DFT results

Within PBEsol, Na₂HI in P4/mmm is found to have a cell volume per atom of 27.0 Å3/atom.

Within HSEsol, Cs₂PdSb₂ in Cmcm is found to have a cell volume per atom of 38.1 Å3/atom.

Within PBEsol, Ag₂MgGeS₄ in C2 is found to have a cell volume per atom of 21.7 Å3/atom.

Within r2SCAN+rVV10, KMgC3Sb in P-3m1 is found to have a cell volume per atom of 19.3 Å3/atom.

purple gold (AuAl₂) was studied in RPBE+D3, where its cell volume per atom equals 18.1 Å3/atom. In experiments on it, the volume is 18.00 Å³/atom (diffraction).

sodium indate in R3̄m was studied in revPBE+D3(BJ), where its cell volume per atom equals 15.4 Å3/atom.

Within PBEsol, CuAu-ordered Ga2PAs in P-4m2 (+2.25% biaxial strain in the (001) plane) is found to have a cell volume per atom of 21.8 Å3/atom.

Y₅PtTe₄ in C2/m was studied in r2SCAN+rVV10, where its cell volume per atom equals 28.5 Å3/atom.

B2 CuPd was studied in PBEsol, where its cell volume per atom equals 13.0 Å3/atom. In experiments on it, the volume is 13.34 Å³/atom (diffraction).

Within r2SCAN, orthorhombic sodium hydroxide is found to have a cell volume per atom of 10.5 Å3/atom. When NaOH (P21/m) is measured, the volume is 10.98 Å³/atom (diffraction).

Within HSE06, ScAlN₂ in P3m1 is found to have a cell volume per atom of 11.2 Å3/atom.

Within r2SCAN, Sc₃OsPt₂Sn₃ in P6̄2m is found to have a cell volume per atom of 19.2 Å3/atom.

beta-cristobalite-type GeO2 in I-42d was studied in LDA, where its cell volume per atom equals 15.4 Å3/atom. In experiments on GeO2 (P42/mnm), the volume is 9.26 Å³/atom (diffraction).

InGaAsP in Pm (2 + 2 superlattice) was studied in PBEsol, where its cell volume per atom equals 23.9 Å3/atom.

beryllium in P6₃/mmc was studied in AM05, where its cell volume per atom equals 7.9 Å3/atom. Experiment gives Be (P63/mmc) a volume of 8.11 Å³/atom (diffraction).

Within rev-vdW-DF2, thallium fluoride in P4̄3m is found to have a cell volume per atom of 22.1 Å3/atom. As measured, TlF (Pma2) has a volume of 21.63 Å³/atom (diffraction).